Simulation summary

crystal	space group	case	method	remark	result	expt.
HfTi2	P6/mmm	-	rev-vdW-DF2	-	softest optical mode frequency at q = 0 (negative if unstable) 131.3 cm⁻¹	-
monoclinic silver manganese iodide AgMn$_{3}$I$_{8}$	C2/m, monoclinic	-	r2SCAN+U+rVV10	-	product of resistivity and electron mean free path along the least favourable axis 187 ×10⁻¹⁶ Ω m²; transport spin polarisation 95 %	-
hexagonal calcium tantalum oxide CaTa$_{4}$O$_{11}$	P6$_{3}$22, hexagonal	-	r2SCAN	-	one-dimensional √⟨u²⟩ for O at 0 K 5.5 pm; one-dimensional √⟨u²⟩ for O at 300 K 8.2 pm; one-dimensional √⟨u²⟩ for Ca at 0 K 5.1 pm; one-dimensional √⟨u²⟩ for Ca at 300 K 9.0 pm; one-dimensional √⟨u²⟩ for Ta at 0 K 2.7 pm; one-dimensional √⟨u²⟩ for Ta at 300 K 6.1 pm	-
orthorhombic rubidium gadolinium silver telluride RbGdAgTe$_{3}$	Cmcm, orthorhombic	-	r2SCAN+rVV10	-	Gd-site V$_{zz}$ -5.35 ×10²¹ V/m²; gadolinium electric field gradient (EFG) asymmetry parameter 0.90; absolute value of the nuclear quadrupole coupling constant of gadolinium 164 MHz; highest nuclear quadrupole resonance frequency of gadolinium 92.6 MHz	-
RbBiTe2	R-3m	at 300 K	r2SCAN+rVV10	-	ω at 50% κ$_{ph}$ accumulation (100 nm grains) 44 cm⁻¹; ω at 90% κ$_{ph}$ accumulation (100 nm grains) 92 cm⁻¹	-
hexagonal yttrium tin selenide Y$_{5}$Sn$_{3}$Se	P6$_{3}$/mcm, hexagonal	-	r2SCAN	-	product of resistivity and electron mean free path along the least favourable axis 57.9 ×10⁻¹⁶ Ω m²; transport spin polarisation 13 %	-
Ge(110) (Fd$\bar{3}$m) on an YScO$_{3}$(001) (Pnma) substrate	-	-	r2SCAN+rVV10 with HSE06 band edges	-	valence band offset (Ge relative to YScO$_{3}$) 3.38 eV; conduction band offset (Ge relative to YScO$_{3}$) -2.25 eV	-
CaMg4Au2	P42/mnm	-	r2SCAN	metallic, and in good metals electrons carry most of the heat	B/G 2.62; longitudinal speed of sound 3.82 km s⁻¹; shear sound velocity 1.92 km s⁻¹; average elastic wave velocity v$_{m}$ 2.15 km s⁻¹; Debye temperature T$_{D}$ 229 K; minimum lattice thermal conductivity 0.54 W/(m K)	-
Y2C3	I-43d	dilute O solute on C's site	r2SCAN	-	solution energy at the solubility limit 3.03 eV; volume change ΔV -1.5 Å³ per solute atom; vacancy–solute binding energy at the most strongly binding neighbor site 2.43 eV	-
monoclinic Sr$_{3}$SeO$_{6}$	P2$_{1}$/c, monoclinic	-	r2SCAN	-	ΔE$_{f}$ -2.3 eV per atom	-
orthorhombic lanthanum gold arsenide La$_{2}$AuAs	Cmcm, orthorhombic	-	r2SCAN+rVV10	-	product of resistivity and electron mean free path along the least favourable axis 99.5 ×10⁻¹⁶ Ω m²	-
monoclinic In$_{2}$Cu$_{2}$SeS$_{3}$	C2, monoclinic	Sn$_{In}$ defect, in the growth limit that most favours this defect	r2SCAN with HSE06 band edges	-	charge-state +1 formation energy (E$_{F}$ at the VB maximum) -0.23 eV; charge-state 0 formation energy (E$_{F}$ at the VB maximum) 0.82 eV; charge-state -1 formation energy (E$_{F}$ at the VB maximum) 2.09 eV	-
a-Si-B-O-N (cation ratio Si:B = 92:8, N/(N+O) = 0.61)	-	-	r2SCAN with HSE06's shift	a learned potential made the glass	theoretical Tauc optical gap 4.974 eV; real part of the refractive index at 633 nm 1.850	-
RbKCuBr₄ (rubidium potassium copper bromide)	P2₁/m	-	r2SCAN+rVV10	-	spacing between the uppermost valence band and the next one of like spin 0.00 eV	-
CrC6O6	Pnma	-	PBE+D3	D3 may have made this false	volume per atom 16 Å³ per atom	volume 14.88 Å³/atom (11 K, diffraction)
orthorhombic potassium lithium plutonium sulfide KLiPu$_{2}$S$_{4}$	Cmcm, orthorhombic	-	r2SCAN	-	E$_{hull}$ 3 meV per atom; E$_{coh}$ 4.54 eV per atom; mass density 5.55 g/cc; ΔH$_{f}$ (incl. SOC) -1.925 eV per atom	-
cubic calcium fluoride	-	(110) plane strained biaxially by +3%, remaining dimensions unchanged	HSE06	-	average nearest-neighbor distance 2.394 Å; distance from calcium to the closest atom in its first coordination shell 2.394 Å; maximum distance from Ca to its first-shell neighbors 2.436 Å	-
rhombohedral Hg$_{3}$AgSbO$_{6}$	R$\bar{3}$c, rhombohedral	-	r2SCAN	-	electron mass m* in the basal (ab) plane 0.61 m0; electron effective mass along the c axis 0.98 m0	-
rhombohedral bismuth arsenide (BiAs)	R3c, rhombohedral	-	r2SCAN+rVV10	-	barrier height for layer gliding 11.16 meV/Å²; interlayer sliding barrier (at the harder gap if there are two) 11.16 meV/Å²	-
tetragonal TiV$_{5}$Sn$_{2}$ intermetallic	P$\bar{4}$m2, tetragonal	-	r2SCAN	-	N(E$_{F}$) 0.53 per eV per atom	-
Sn3Se4	R-3m	-	r2SCAN	-	volume per atom 27 Å³ per atom	-
orthorhombic Cr2Mo3O12	Pbcn	-	r2SCAN+U	-	G-modulus 34.1 GPa; Young's modulus E 80.6 GPa; Poisson's ratio (μ) 0.18; mass density 3.55 g/cc; bulk modulus 39.4 GPa; universal anisotropy factor A$_{U}$ 0.81	Cr2Mo3O12 (monoclinic P2_1/a (alpha), P21/c): bulk modulus 28.7 GPa (high-pressure synchrotron powder XRD)
tetragonal MgNb$_{2}$Ni$_{3}$ intermetallic	P4/mmm, tetragonal	-1.6% biaxial strain parallel to (001)	HSE06	-	softest optical mode frequency at q = 0 (negative if unstable) 97.01 cm⁻¹	-
tetragonal barium magnesium tin silicide BaMg$_{4}$Sn$_{2}$Si	P4/mmm, tetragonal	-	HSE06	-	ΔE$_{f}$ -0.4 eV per atom	-
α-aluminum oxide	R$\bar{3}$c, rhombohedral	Zr$_{Al}$-C$_{O}$ complex	PBE0	C_O–Zr_Al(+5) may not be converged; C_O–Zr_Al(+4) may not be converged; the host may rearrange around C_O–Zr_Al(+4); the host may rearrange around C_O–Zr_Al(+5)	(+5/+4) CTL above the VBM 1.67 eV	-
monoclinic LiBH$_{2}$	Cm, monoclinic	-	r2SCAN	-	E$_{hull}$ 57 meV per atom; E$_{coh}$ 3.45 eV per atom; mass density 1.06 g/cc	-
orthorhombic Ti$_{6}$Rh$_{5}$Au intermetallic	Immm, orthorhombic	-	r2SCAN	-	d ln M/d ln V 1.86; bulk modulus 195 GPa	-
tetragonal calcium copper fluoride Ca$_{2}$CuF$_{6}$	P4$_{2}$/mnm, tetragonal	-	r2SCAN+U	-	saturation magnetization 0.092 T	-
trigonal barium zinc oxide BaZn$_{3}$O$_{4}$	P3$_{1}$21, trigonal	(11$\bar{2}$2) surface	r2SCAN+rVV10	from the mean of two faces 1.0 eV apart	surface ionization potential (semilocal DFT) 5.01 eV; semilocal electron affinity χ = E$_{vac}$ − E$_{C}$ 3.12 eV	-
rhombohedral YAsO$_{3}$	R3m, rhombohedral	300 K	r2SCAN	-	upper cut-off frequency enclosing 50% of the integrated spectral thermal conductivity κ(ω) 46 cm⁻¹; upper cut-off frequency enclosing 90% of the integrated spectral thermal conductivity κ(ω) 103 cm⁻¹	-
orthoferrite YbFeO3	Pnma	-	HSE06	of the electrons alone, at long wavelengths	refractive index n 2.24; birefringence Δn 0.0413	size of the birefringence 0.042 (orthorhombic perovskite, at 633 nm)
cubic barium erbium ruthenium oxide Ba$_{2}$ErRuO$_{6}$	Fm$\bar{3}$m, cubic	-	r2SCAN	-	Ba-site V$_{zz}$ 0.181 ×10²¹ V/m²; barium electric field gradient (EFG) asymmetry parameter 0.00; absolute value of the nuclear quadrupole coupling constant of barium 1.03 MHz; highest nuclear quadrupole resonance frequency of barium 0.516 MHz; Ru-site V$_{zz}$ 0.00 ×10²¹ V/m²; O-site V$_{zz}$ 5.31 ×10²¹ V/m²	-